First-principles data

With PBEsol+DMFT, we obtain for tetragonal intermetallic NbIr$_{8}$ [#139] a calculated bandgap energy of 0.00 eV.

Calculations on cubic scandium iridium oxide Sc$_{2}$Ir$_{2}$O$_{7}$ [#227] with r2SCAN meta-GGA yield a bare plasma frequency ω$_{pl}$ of 1.56 eV, a v$_{F}$,rms of 2.02 ×10⁵ m/s, a ρ$_{0}$ × λ of 42.7 ×10⁻¹⁶ Ω m² and a charge-current spin polarization P$_{j}$ of -100 %.

Calculations on Hf0.51Al0.33Ta0.16O1.92 glass with r2SCAN+rVV10 (remark: a learned potential made the glass) yield a ρ of 7.572 g cm⁻³, a Young's modulus of 139.128 GPa, an average cation CN of 5.751, an avg. bond length of 2.012 angstrom and a formation energy per atom of -3.444 eV atom⁻¹.

With r2SCAN with HSE06 band edges, we obtain for Si on Al's site in BaAlNbO5 [C2/c] (remark: further charges may be stable) an emission FWHM at 300 K for hole capture in charge state 0 of 0.62 eV.

With r2SCAN+rVV10 with HSE06 band edges, we obtain for Pnma GeS(001) on Fm-3m RbI(100) a VBO (GeS − RbI) of 1.07 eV and a CBO (GeS − RbI) of -1.85 eV.

With r2SCAN+rVV10, we obtain for B(10-11) on SnSe$_{2}$(0001) a shortest interatomic distance across the interface of 2.02 angstrom.

Calculations on a (0 0 1)-oriented surface of triclinic Nd$_{2}$Co(SO$_{4}$)$_{2}$(TeO$_{3}$)$_{2}$ [#2] (top layer half a plane of Co, then O) with r2SCAN+U yield an outward relaxation of surface Co atoms relative to the slab center of -0.58 angstrom.

Calculations on monoclinic niobium dioxide (NbO$_{2}$) [#12] (T = 600 K) with r2SCAN meta-GGA yield a frequency at 50% cumulative lattice thermal conductivity of 70 1/cm and a frequency at 90% cumulative lattice thermal conductivity of 231 1/cm.

Calculations on Cs2PbZn2Se3S [Cm] with r2SCAN meta-GGA yield a minimum optical phonon frequency ω$_{min}$ at the Γ point (imaginary modes negative) of 38.86 1/cm.

With r2SCAN+D3(BJ), we obtain for triclinic tellurium monoiodide (TeI) [#2] an electron effective mass m* of 0.32 m₀.

Measurements on Ca2SnO4 (Pbam) at ambient pressure find a volume of 13.02 Å³/atom (diffraction). With PET-MAD-S 1.6 (machine-learned potential), we obtain for tetragonal calcium orthostannate (Ca$_{2}$SnO$_{4}$) [#139] (under 16 GPa) an atomic volume of 12.5 Å³ per atom.

With r2SCAN+rVV10, we obtain for Ag2MgCl5 [C2/m] a bare plasma frequency ω$_{pl}$ of 2.32 eV, a v$_{F}$,rms of 3.73 ×10⁵ m/s, a ρ$_{0}$ × λ of 39.1 ×10⁻¹⁶ Ω m², an ω$_{p}$,min of 0.28 eV, a highest plasma frequency ω$_{p}$ in any direction of 3.67 eV and a ρλ product along the best axis of 17.2 ×10⁻¹⁶ Ω m².

Calculations on tetragonal Na$_{7}$O$_{2}$BrCl$_{2}$ [#139] with r2SCAN meta-GGA yield a shortest Na–O distance of 2.23 angstrom, a shortest Na–Cl distance of 2.72 angstrom and a shortest Na–Br distance of 3.16 angstrom.

With r2SCAN shifted to the HSE06 gap, we obtain for trigonal potassium lutetium double phosphate (K$_{3}$Lu(PO$_{4}$)$_{2}$) [#147] a RI at 589 nm (polarization ⊥ c) of 1.63 and an index of refraction along c at a wavelength of 589 nm of 1.62.

With r2SCAN meta-GGA, we obtain for tetragonal rubidium tetraperoxotantalate (Rb$_{3}$Ta(O$_{2}$)$_{4}$) [#121] a u$_{rms}$ of Rb along c at 298 K of 0.194 angstrom, a square root of the mean-square displacement (MSD) of Rb along an axis normal to c at 298 K of 0.135 angstrom, a u$_{rms}$ of Ta along c at 298 K of 0.103 angstrom, a square root of the mean-square displacement (MSD) of Ta along an axis normal to c at 298 K of 0.097 angstrom, a u$_{rms}$ of O along c at 298 K of 0.142 angstrom and a square root of the mean-square displacement (MSD) of O along an axis normal to c at 298 K of 0.140 angstrom.

With r2SCAN+rVV10, we obtain for Ba4BiSbO [I4mm] a u$_{rms}$ of Ba along c at 298 K of 0.121 angstrom, a square root of the mean-square displacement (MSD) of Ba along an axis normal to c at 298 K of 0.119 angstrom, a u$_{rms}$ of Bi along c at 298 K of 0.104 angstrom, a square root of the mean-square displacement (MSD) of Bi along an axis normal to c at 298 K of 0.117 angstrom, a u$_{rms}$ of Sb along c at 298 K of 0.102 angstrom and a square root of the mean-square displacement (MSD) of Sb along an axis normal to c at 298 K of 0.109 angstrom.